Calculations on trigonal Sn3C2Si3 (P3m1) with AM05 yield a formation energy of 0.20 eV per atom.
With r²SCAN, we obtain for monoclinic Sr4GdBiO8 (P2/m) an electrons per atom (filled shells, Bi 6p) of 1.2, a band centre from the valence band top (filled shells, Bi 6p) of -4.69 eV, an electrons per atom (filled shells, O 2p) of 5.1 and a band centre from the valence band top (filled shells, O 2p) of -1.93 eV.
Calculations on tetragonal CuBiOTe (P4/nmm) with r²SCAN yield a lattice constant a of 4.026 Å, a lattice constant c of 9.645 Å, a density of 8.839 g/cm³, a mean distance to the nearest neighbour of 2.499 Å, a shortest distance from O to its first shell of neighbours of 2.351 Å and a longest distance from O to its first shell of neighbours of 2.351 Å. As measured, it has a = 4.039, c = 9.527 Å (293 K, neutron powder diffraction).
With BLYP, we obtain for a (10-11) film of Fe3SnGe (about 8 Å thick (on the ordered crystal's own axes), with Co for the outermost Fe) a work function of 4.08 eV.
With r²SCAN, we obtain for rhombohedral barium hexafluorohafnate (R-3m) a formation energy of -4.16 eV per atom.
With r2SCAN+rVV10, we obtain for monoclinic BaCa3Ni2 (C2/m) a resistivity times mean free path along worst axis of 39.5 ×10⁻¹⁶ Ω m² and a spin polarisation of current of 2 %.
With r²SCAN, we obtain for hexagonal Y3Mg3ZnGa2 (P-62m) a shear modulus of 41.2 GPa, a Young's modulus of 101 GPa, a Poisson ratio of 0.23, a density of 4.48 g/cm³, a hydrostatic bulk modulus of 62.8 GPa and a universal anisotropy index of 1.2.
Calculations on Na2Mg2(SO4)3 (C2/c) with a photodiode's simulation (drift-diffusion, with HSE06's gap and AMSET on r2SCAN's bands) yield a bandwidth-efficiency product of 0.00 GHz and a quantum efficiency at 193 nm of 0.00 %.
With HSE06+BSE, we obtain for rhombohedral LaIrH6 (R-3m) a refractive index at 589 nm with excitons of 2.729.
With r²SCAN, we obtain for the (100) surface plane of tetragonal Sc4Pd3Cu (P4/mmm) (top layer 4 Sc, then Pd3Cu) a work function of 3.51 eV.
Calculations on triclinic C24H28Nd2O26 (P-1) with r2SCAN+rVV10 yield a mean Bader charge (Nd) of 2.35 e, a mean Bader charge (H) of 0.52 e, a mean Bader charge (C) of 0.56 e and a mean Bader charge (O) of -1.26 e.
With B1WC, we obtain for tetragonal LiSr2BiO (P4/mmm) a calculated band gap of 0.63 eV.
Calculations on orthorhombic K2ZnSe2 (Ibam) (keeping the K2ZnTe2 lattice) with TM yield a calculated band gap of 1.81 eV.
With B3LYP, we obtain for monoclinic gallium telluride (C2/m) (remark: it relaxed far from the starting structure) a highest phonon at Γ with LO-TO splitting of 271 cm⁻¹.
With r2SCAN+rVV10 shifted to the HSE06 gap, we obtain for monoclinic TiOS (P2_1/m) a calculated onset above band gap of 0.04 eV, a direct absorption at 589 nm of 9.1 per μm and an efficiency of an ideal solar cell 0.5 μm thick by direct absorption of 29.5 %.
With GGA-PBEsol, we obtain for trigonal SbAuNiSn (P3m1) an elastic constant C13 of 76.70 GPa, an elastic constant C33 of 183.8 GPa, an elastic constant C44 of 40.06 GPa, a Drude plasma energy (mean over directions) of 5.988 eV, a Drude plasma energy (in the basal plane) of 6.514 eV and a Drude plasma energy (along c) of 4.766 eV.
With r²SCAN, we obtain for cubic Gd4PdGa12 (Im-3m) a states at the Fermi level per eV per atom of its element (Gd 5d) of 0.23, a states at the Fermi level per eV per atom of its element (Gd 4f) of 0.037, a states at the Fermi level per eV per atom of its element (Pd 4d) of 0.082, a states at the Fermi level per eV per atom of its element (Ga 4s) of 0.044 and a states at the Fermi level per eV per atom of its element (Ga 4p) of 0.13.
With HSE06 + SOC, we obtain for holes in NiAs-type MgTe (P63/mmc) a Seebeck coefficient at 900 K (doping 1e+18 per cm³) of 644 μV/K, a Seebeck coefficient at 900 K (doping 1e+19 per cm³) of 450 μV/K, a Seebeck coefficient at 900 K (doping 1e+20 per cm³) of 260 μV/K and a Seebeck coefficient at 900 K (doping 1e+21 per cm³) of 108 μV/K.
Calculations on orthorhombic BaCa2MoN4 (Pmn2_1) with r²SCAN yield an energy above hull of 58 meV/atom, a cohesive energy of 5.01 eV/atom and a density of 4.18 g/cm³.
With HSE, we obtain for Y on the Sb site (Y_Sb) in double perovskite Ba2YSbO6 a transition level above valence band (0/-2) of 1.11 eV and a transition level below conduction band (0/-2) of 4.61 eV.
Calculations on CB electrons in rhombohedral TlPrTe2 (R-3m) with r2SCAN + SOC (remark: The undoped crystal's own electrons and holes change the coefficient by 10 μV/K or more up to 10¹⁸ per cm³ at 600 K and up to 10¹⁹ at 900 K, and the second set's often at heavier doping and lower temperature too. Those values hang on the gap, and on giving electrons and holes the same relaxation time. r2SCAN usually makes a gap too narrow. In the DFT code and without spin-orbit coupling, HSE06 gives these bands a gap of 0.95 eV) yield a highest power factor over relaxation time (300 K) of 21 ×10¹⁰ W/(m K² s), a highest power factor over relaxation time (600 K) of 49 ×10¹⁰ W/(m K² s) and a highest power factor over relaxation time (900 K) of 72 ×10¹⁰ W/(m K² s).
With r²SCAN, we obtain for rhombohedral PdPtAuB (R3m) (remark: metallic, and in good metals electrons carry most of the heat) a bulk over shear modulus of 4.12, a longitudinal sound speed of 3.89 km/s, a transverse sound speed of 1.67 km/s, a mean sound speed of 1.88 km/s, a Debye temperature of 230 K and a minimum lattice thermal conductivity of 0.68 W/(m K).
With r2SCAN+rVV10 with HSE06 band edges, we obtain for the TiGe2(111)/Cu2MgSiS4(010) interface (remark: this method failed a lab check: a barrier's change between two metals on one substrate) an electron barrier of 1.91 eV and a hole barrier of 1.19 eV.
Calculations on tetragonal Mn2Fe5Al (I4/mmm) with r²SCAN yield a states at the Fermi level per eV per atom of its element (Mn 3d) of 0.34, a states at the Fermi level per eV per atom of its element (Fe 3d) of 0.38 and a states at the Fermi level per eV per atom of its element (Al 3p) of 0.17.
With r²SCAN, we obtain for trigonal LaAlTeO6 (P-31c) an electron Frohlich coupling of 2.84, an electron polaron binding of 175 meV, an electron polaron mass of 1.3 m_e, a hole Frohlich coupling of 7.13 and a mean longitudinal polar phonon of 59 meV.
With r2SCAN+rVV10, we obtain for monoclinic Ba2As (P2_1/c) a density of 4.54 g/cm³ and a cohesive energy of 3.62 eV/atom.
With r2SCAN+rVV10, we obtain for orthorhombic Rb2NaTlAs2 (Ibam) a field gradient Vzz (Rb) of -2.54 ×10²¹ V/m², a field gradient's asymmetry (Rb) of 0.22, a quadrupole coupling size (Rb) of 8.21 MHz, a highest NQR line (Rb) of 4.14 MHz, a field gradient Vzz (Na) of 0.68 ×10²¹ V/m² and a field gradient's asymmetry (Na) of 0.34.
Calculations on MoPt2-type CrNi2 with SevenNet-l3i5 (machine-learned potential) (remark: without LO-TO splitting) yield a highest zone-center phonon of 268 cm⁻¹.
Calculations on Cu2ZnInSe4 (I-42m) with r²SCAN yield a resistivity times mean free path along worst axis of 26.8 ×10⁻¹⁶ Ω m².
Calculations on Ir(111) on top of KBr(110) with r2SCAN+rVV10 with HSE06 band edges yield an electron barrier of 2.73 eV.
Calculations on monoclinic ZrO2 (P21/c) with LAK yield a volume of 12.2 Å³ per atom. When it is measured, the volume is 11.74 Å³/atom (diffraction).
With r2SCAN with HSE06 band edges, we obtain for a substitutional Tm impurity at the In site (Tm_In) in orthorhombic InAlN2 (Pna2_1) (chemical potentials set by the host's decomposition products) a formation energy with Fermi level in mid gap of 0.71 eV.